At the DFT-PBEsol level, Li₂AuSn₂ [No. 141] shows an e-ph-limited resistivity at 300 K, minimised over current direction of 15.65 uOhm cm, a resistivity anisotropy ρ_max/ρ_min of 1.41, an electron-phonon resistivity at 77 K in the Ziman approximation of 3.10 uOhm cm, a relative temperature coefficient of the electron-phonon resistivity, d(ln ρ)/dT, at 300 K of 0.36 % per K, a Drude relaxation time at 300 K of 12.1 fs and a Drude plasma frequency ω_p from PBEsol of 4.82 eV.
At the DFT-r2SCAN level, U3As2N3 [P3m1] shows a theoretical density of 10.91 g/cm^3, an atomisation energy per atom of 5.90 eV atom⁻¹ and a total DOS at the Fermi energy of 0.61 per eV per atom.
At the DFT (LDA) level, Ni₂PAs [No. 187] ((0001) biaxial strain, ε_∥ = +3%, ε_⊥ = 0) shows a min. optical phonon freq. at Γ (imag. as negative) of 80.26 cm⁻¹.
According to r2SCAN+rVV10, BaHgI₂ [No. 225] has a lowest optical phonon frequency of 44 cm⁻¹ and a maximum phonon frequency ω_max of 112 cm⁻¹.
According to DFT-r2SCAN, MgVO(PO₄)F₂ [No. 41] has a V/N of 12 Å³ per atom.
At the MS2 level, antiperovskite Sc₃AlC (keeping the Sc₃PbC lattice) shows a density of states within about 0.2 eV of the Fermi energy of 0.137 states/eV per atom.
At the PBEsol+DMFT at 600 K level, cubic perovskite RbCoF₃ (double counting: following, kelvin: 600) shows a percentage of magnetic-ion-derived states at the poorer edge of the DMFT gap E_g, reported as 0 if E_g is zero or set by a wide band of 96 % and a site-averaged persistent magnetic moment μ_Co in DMFT of 2.9 μ_B.
According to an estimate of Eu²⁺'s light (r2SCAN+U ΔSCF and a learned potential's force constants, scaled to measurement), KBF₄ [No. 88] has a predicted 5d → 4f emission energy E_em of Eu²⁺ of 3.41 eV.
When GeO2 (P3221) is measured, the volume is 13.53 Å³/atom (diffraction). According to DFT-PBE, alpha-quartz GeO₂ [No. 154] has a V/N of 14 Å³ per atom.
According to DFT-r2SCAN, KMn2P2 [I4/mmm] has a maximum magnetic moment on an individual atom of 3.45 μ_B, a J_s of 0.00 T, an absolute DOS spin polarization at E_F of 0.0 % and an energy change from FM to the most stable non-FM ordering of -296.6 meV per magnetic atom.
At the DFT-r2SCAN level, BaFeSi [P63/mmc] shows a calculated min. direct gap of 0.16 eV.
At the DFT (LDA) level, BaSn(PO₄)₂ [No. 12] shows a magnetic moment per atom of 0.0 Bohr magnetons per atom.